First-principles data

InSiSe₃ (P-31m, trigonal), neutral Se vacancy (V(Se)) / r2SCAN+rVV10 / M_tot(with vacancy) − M_tot(pristine): 0.00 Bohr magnetons
Ag₂BeSnSe₄ (I-4, tetragonal), Al atom occupying a Sn lattice site (Al(Sn)) / r2SCAN+rVV10 with HSE06 band edges / charge-state transition level (0/−) referenced to the VBM: 0.06 eV / charge-state transition level (0/−) under the CBM: 1.37 eV
RbLiCdO₂ (C2/m, monoclinic) / PBEsol / lowest optical-branch frequency at the BZ center (negative for an imaginary mode): 49.02 cm⁻¹ / one-third of the trace of the high-frequency dielectric tensor: 3.938 / orientationally averaged refractive index in the long-wavelength limit: 1.984
In₃AlP₃As (R3m, rhombohedral), using the In₃AlP₃Sb cell parameters / r2SCAN (remark: doubtful) / ε_s: 13.2
MgO (Pm-3m, cubic) / LMBJ / calculated bandgap: 4.87 eV [observed: MgO (rock salt, Fm-3m): band gap 7.83 eV]
Bi₃ScO₆ (R-3, rhombohedral) / GW (G0W0@r2SCAN) / calculated smallest direct band-gap energy E_g,dir: 3.88 eV / quasiparticle renormalization factor Z at the VBM: 0.76 / quasi-particle pole strength at the conduction band bottom: 0.81 / calculated band gap including spin-orbit coupling: 3.48 eV / calculated lowest direct bandgap including spin-orbit interaction: 3.61 eV
Ca₂NiPd₃Sn₄ (P-4m2, tetragonal) / r2SCAN / Ca 3d PDOS at E_F (states/eV/Ca atom): 0.36 / Ni 3d PDOS at E_F (states/eV/Ni atom): 0.69 / Pd 4d PDOS at E_F (states/eV/Pd atom): 0.23 / Sn 5s PDOS at E_F (states/eV/Sn atom): 0.053 / Sn 5p PDOS at E_F (states/eV/Sn atom): 0.49
ZnMnAlS4 (Imma) / r2SCAN / closest Zn–S contact distance: 2.32 Å / closest Al–S contact distance: 2.39 Å / closest Mn–S contact distance: 2.42 Å
a-Sn₆Se₉₄ (at.%) / r2SCAN+rVV10 (remark: a learned potential made the glass) / average Born effective charge of Se: -0.18 e / average Born effective charge of Sn: 2.78 e
ε-GaSe(0001)/rhombohedral CaUO₄(01-12) heterojunction / r2SCAN+rVV10 with HSE06 band edges / valence-band edge of GaSe above that of CaUO₄: 1.72 eV / conduction-band edge of GaSe above that of CaUO₄: -0.0888 eV
Mg6Se5S (P-62m) / HSE06 / calculated lowest direct band-gap energy E_dir: 3.487 eV
a-(ZrO₂)₀.₄₄₄(La₂O₃)₀.₁₆(SiO₂)₀.₃₂₁(Al₂O₃)₀.₀₇₄ / r2SCAN+rVV10 (remark: a learned potential made the glass) / vibrational specific heat (harmonic, T = 100 K): 0.189 kJ/(kg K) / vibrational specific heat (harmonic, T = 150 K): 0.286 kJ/(kg K) / vibrational specific heat (harmonic, T = 200 K): 0.362 kJ/(kg K) / vibrational specific heat (harmonic, T = 250 K): 0.420 kJ/(kg K) / vibrational specific heat (harmonic, T = 300 K): 0.464 kJ/(kg K) / vibrational specific heat (harmonic, T = 400 K): 0.524 kJ/(kg K)
Rh₂ZnAl (P4/mmm, tetragonal) / r2SCAN / average atomic basin volume of rhodium from Bader analysis: 18.7 Å3 / average atomic basin volume of zinc from Bader analysis: 10.5 Å3 / average atomic basin volume of aluminum from Bader analysis: 4.9 Å3
P-3m1 CaZn2As2(0001) on P42/nmc ZrO2(101) / r2SCAN+rVV10 / work of interfacial separation: 0.745 J m⁻² / shortest nearest-neighbor distance across the interface: 2.01 Å / interface dipole Δ: 0.396 eV
Sc₂O₃ (P6₃/mmc, hexagonal), using the In₂O₃ cell parameters / MACE-MPA-0 (machine-learned potential) / lowest optical-branch frequency at the BZ center (negative for an imaginary mode): -105.1 cm⁻¹
AgGa(SO₄)₂ (C2/m, monoclinic), free carriers (electrons) / HSE06 with spin–orbit coupling / thermoelectric power at 900 K and a carrier density of 1e+18 cm⁻³: -544 μV/K / thermoelectric power at 900 K and a carrier density of 1e+19 cm⁻³: -347 μV/K / thermoelectric power at 900 K and a carrier density of 1e+20 cm⁻³: -164 μV/K
Sn4PbSe5 (I4/m), at 4 GPa / r2SCAN (remark: without LO-TO splitting) / ω_max(Γ): 143 cm⁻¹
karrooite (MgTi2O5) (Cmcm) / r2SCAN / energy above the hull (EAH): 0.0 meV atom⁻¹ / E_coh: 6.44 eV per atom / ρ: 3.66 g/cm³ [observed: density 3.66 g/cm³]
cubic SrO(100) on orthorhombic GeS(100), coincidence cell 3 / r2SCAN+rVV10 / work of interfacial separation: 0.658 J m⁻² / shortest nearest-neighbor distance across the interface: 1.86 Å / interface dipole Δ: -1.70 eV
Pd15PtBi4 (P4/mmm) / r2SCAN / interband part of Im ε(ω) at a photon energy of 0.5 eV: 91 / interband part of Im ε(ω) at a photon energy of 0.75 eV: 85 / interband part of Im ε(ω) at a photon energy of 1 eV: 56 / interband part of Im ε(ω) at a photon energy of 1.25 eV: 38 / interband part of Im ε(ω) at a photon energy of 1.5 eV: 34 / interband part of Im ε(ω) at a photon energy of 2 eV: 34
RhPt₂Al₃ (P4/mmm, tetragonal) / r2SCAN / G: 48.3 GPa / modulus of elasticity in tension: 135 GPa / Poisson ratio (ν): 0.39 / ρ: 11.3 g/cm³ / K: 207 GPa / universal anisotropy index (5G_V/G_R + K_V/K_R − 6): 4.8
Gd2Cu2In (P4/mbm) / r2SCAN / gadolinium 5d occupation number per atom: 2.3 / occupied Gd 5d band center relative to the Fermi level: -2.15 eV / gadolinium 4f occupation number per atom: 7.0 / occupied Gd 4f band center relative to the Fermi level: -5.41 eV / copper 3d occupation number per atom: 9.7 / occupied Cu 3d band center relative to the Fermi level: -3.31 eV
CdSn2Se2Te (P3m1) / rev-vdW-DF2 / N(E) within ~0.2 eV of E_F: 0.043 states/eV per atom
C₃H₁₄AgClN₆OS₃ (P-1, triclinic) / r2SCAN+rVV10 shifted to the HSE06 gap / long-wavelength refractive index: 1.82 / ion-clamped dielectric constant: 3.33 / index of refraction at 589 nm: 1.87 / double refraction at long wavelengths: 0.129 / 589 nm birefringence: 0.139 / ν_d: 25
ScZr₃N₄ (R-3m, rhombohedral), spin-orbit: if heavy / r2SCAN with the coupling to phonons / electronic heat capacity coefficient calculated with r2SCAN, after any correction for spin-orbit interaction: 9.47 mJ/(mol K²)
Li3Sr2CaBi3 (P63/mcm) / HSE06 / calculated smallest direct band-gap energy E_g,dir: 1.23 eV
HfTaGaB₃ (Cmcm, orthorhombic) / r2SCAN / ΔE_f: -0.73 eV per atom
TmZn2 (Imma) / r2SCAN / DOS at the Fermi level: 0.46 per eV per atom
Sc₃VO₇ (C222₁, orthorhombic), valence-band holes / r2SCAN with spin–orbit coupling / thermoelectric power at 300 K and a carrier density of 1e+18 cm⁻³: 568 μV/K / thermoelectric power at 300 K and a carrier density of 1e+19 cm⁻³: 371 μV/K / thermoelectric power at 300 K and a carrier density of 1e+20 cm⁻³: 189 μV/K / thermoelectric power at 300 K and a carrier density of 1e+21 cm⁻³: 90 μV/K
Zn₃Mo₂O₉ (P2₁/m, monoclinic), Ge atom occupying a Mo lattice site (Ge(Mo)) (site 2 of 2), 1 out of 4 / LDA (remark: doubtful: it includes the strain energy of another functional's geometry) / substitution energy: 6.00 eV
CoPt₁₂Sn₃ (P4/mmm, tetragonal) / r2SCAN / closest Co–Pt contact distance: 2.73 Å / minimum Pt–Pt interatomic distance: 2.73 Å / closest Pt–Sn contact distance: 2.82 Å
(0 1 0) CuZn₃Ga surface (Cmcm, orthorhombic), 5.7 Å thick / HISS / calculated bandgap: 0.00 eV